Computed values

Al$_{15}$Ca$_{2}$Sr$_{2}$ (R$\bar{3}$m) by r2SCAN meta-GGA -> formation energy -0.14 eV per atom
ordered Zr$_{2}$In$_{0.5}$Ga$_{0.5}$ (I422) by HSE06 hybrid DFT (remark: doubtful: it includes the strain energy of another functional's geometry) -> formation energy -0.35 eV per atom
Ag$_{3}$Mg$_{4}$ (I4/mmm) by r2SCAN meta-GGA -> formation energy -0.19 eV per atom
KOH (P21/c) by optB88-vdW -> formation energy -1.48 eV per atom; vs experiment: KOH (monoclinic, P21/m): formation enthalpy = -424.7 kJ/mol (298.15 K)
RuSi (C2/m) by r2SCAN meta-GGA -> formation energy -0.56 eV per atom; vs experiment: RuSi (phase not stated): formation enthalpy = -67 kJ/mol (298 K)
In4Al2NSb5 (Pm) by r2SCAN+D4 (remark: doubtful: it includes the strain energy of another functional's geometry) -> formation energy -0.07 eV per atom
berthierite (FeSb$_{2}$S$_{4}$) by vdW-DF-cx -> formation energy -0.32 eV per atom; vs experiment: formation enthalpy = -256.2 kJ/mol (298.15 K, critical compilation of equilibrium and calorimetric data)
NiV$_{2}$HfSi$_{4}$ (Pm) by LAK (remark: doubtful: it includes the strain energy of another functional's geometry) -> formation energy -0.33 eV per atom
Ba4Ca5Se3Te6 (C2) by PET-MAD-S 1.6 (machine-learned potential) -> formation energy -2.09 eV per atom
Ti$_{4}$C$_{3}$Bi (R$\bar{3}$m) by optPBE-vdW (remark: doubtful: it includes the strain energy of another functional's geometry) -> formation energy -0.76 eV per atom
ZnPm$_{6}$Se$_{4}$ (Cmcm) by r2SCAN+rVV10 -> formation energy -1.61 eV per atom
Cu$_{2}$BaO$_{3}$ (Pnma) by r2SCAN+U -> formation energy -1.52 eV per atom
InMn$_{2}$TlCl$_{6}$ (C2/c) by r2SCAN+U+rVV10 -> formation energy -1.33 eV per atom
Zn$_{4}$OS$_{3}$ (P$\bar{4}$3m) by r2SCAN+rVV10 -> formation energy -1.07 eV per atom
NbTiZrScC$_{4}$ (Imma) by r2SCAN meta-GGA -> formation energy -0.86 eV per atom
ZrWC$_{2}$ (P$\bar{6}$) by r2SCAN meta-GGA -> formation energy -0.07 eV per atom
Rh$_{5}$Ta$_{4}$As$_{5}$ (I$\bar{4}$) by r2SCAN meta-GGA -> formation energy -0.59 eV per atom
HfCu$_{2}$Te$_{2}$S (C2/m) by r2SCAN meta-GGA -> formation energy -0.70 eV per atom
tin(II) fluoride (P4$_{1}$2$_{1}$2) by HSE06 hybrid DFT -> formation energy -2.29 eV per atom; vs experiment: SnF2 (C2/c): formation enthalpy = -648.5 kJ/mol, or -2.24 eV/atom (298.15 K)
AuPdMg (Cm) by r2SCAN meta-GGA -> formation energy -0.58 eV per atom
MgZn2-type Al$_{2}$Hf by r2SCAN, corrected for spin-orbit coupling -> formation energy -0.51 eV per atom
InCdSbTe (R3m) by DFT (PBEsol) -> formation energy -0.21 eV per atom
La5RhGe2 (Pbam) by r2SCAN meta-GGA -> formation energy -0.81 eV per atom
SrCaSiO$_{4}$ (P2$_{1}$/c), random alloy by r2SCAN meta-GGA -> formation energy -3.29 eV per atom